First-principles data

HSE06 predicts that K2Pd3Te4 in Fddd has a calculated least direct gap of 1.01 eV.
HSE06 predicts that CuAl2Se3Br in Cm has a calculated least direct gap of 2.50 eV.
r²SCAN+rVV10 predicts that KVO3 in Ima2 has a calculated least direct gap of 3.41 eV. As measured, KVO3 (Pbcm) has a band gap of 3.1 eV (powder, 295 K, diffuse reflectance).
HSE06 gives Tl2HgSb2Te5 in P3m1 a calculated least direct gap of 0.63 eV.
HSE06 gives TlBiCdTe3 in R3m a calculated least direct gap of 1.14 eV.
HSE06 gives NdAlH6 in R-3m (remark: 4f levels left out) a calculated least direct gap of 3.78 eV.
r²SCAN gives Li6TiO5 in I4mm a calculated least direct gap of 4.09 eV.
HSE06 gives Cs4HgTe2I2 in I4/mmm a calculated least direct gap of 2.25 eV.
HSE06 predicts that AgGaSiSe4 in I-4 has a calculated least direct gap of 2.82 eV.
HSE06 gives Tl2CdSnSe4 in Cmcm a calculated least direct gap of 1.13 eV. As measured, Tl2CdSnSe4 (I-42m) has a band gap of 1.39 eV (optical).
r²SCAN predicts that LiBaLuS3 in C2/m has a calculated least direct gap of 2.28 eV.
HSE06 gives Tl2GeF6 in P-3m1 a calculated least direct gap of 6.28 eV, a density of 6.41 g/cm³ and an energy above competing phases of 5 meV/atom.
r²SCAN+rVV10 gives Mg3MnTe4 in Pnma a calculated least direct gap of 2.51 eV.
r²SCAN gives Mn2TiBr7 in Cm a calculated least direct gap of 0.89 eV.
HSE06 gives HgHfO3 in R-3c a calculated least direct gap of 2.81 eV.
HSE06 predicts that CeCl2F6 in Immm has a calculated least direct gap of 2.08 eV.
HSE06 gives Ba2PdTiO6 in Fm-3m a calculated least direct gap of 2.18 eV, a density of 6.92 g/cm³ and an energy above competing phases of 42 meV/atom.
r²SCAN predicts that KTaW2O9 in Cm has a calculated least direct gap of 2.40 eV.
HSE06 predicts that BaMg2Bi2 in P-3m1 has a calculated least direct gap of 1.07 eV, a density of 5.87 g/cm³ and an energy above competing phases of -99 meV/atom. Experimentally, it has a density of 5.95 g/cm³ (Al2CaSi2 type, X-ray density).
HSE06 gives RbAsF6 in R-3 a calculated least direct gap of 8.18 eV, a density of 3.47 g/cm³ and an energy above competing phases of -249 meV/atom.
HSE06 gives SrSnTeO6 in P312 a calculated least direct gap of 4.82 eV, a density of 5.44 g/cm³ and an energy above competing phases of -35 meV/atom.
GGA-PBEsol gives RbAgO in I4/mmm a calculated least direct gap of 1.50 eV.
HSE06 predicts that K3BiF6 in Fm-3m has a calculated least direct gap of 5.96 eV, a density of 3.39 g/cm³ and an energy above competing phases of 89 meV/atom.
HSE06 predicts that Li2SnTe2 in P-3m1 has a calculated least direct gap of 1.15 eV.
HSE06 gives Tl2Cu2SnSe4 in Ibam a calculated least direct gap of 0.90 eV.
HSE06 predicts that CuAu3S2 in R-3m has a calculated least direct gap of 2.70 eV.
r²SCANh predicts that cubic spinel ZnAl2S4 has a calculated least direct gap of 3.53 eV, a density of 3.28 g/cm³ and an energy above competing phases of -28 meV/atom. Experiment gives it a density of 3.3 g/cm³ (spinel, experimental density).
HSE06 predicts that NaAg2AlF6 in Fm-3m has a calculated least direct gap of 4.83 eV.
HSE06 gives PdS6Cl2 in P21/c a calculated least direct gap of 3.06 eV.
HSE06 predicts that Ba2LaTaO6 in I4/m has a calculated least direct gap of 5.23 eV, a density of 7.13 g/cm³ and an energy above competing phases of -11 meV/atom.
HSE06 gives Rb2AgBiBr6 in Fm-3m a calculated least direct gap of 3.21 eV.
r²SCAN gives K2PbP4O12 in I4/mcm (NM calculation) a calculated least direct gap of 5.77 eV.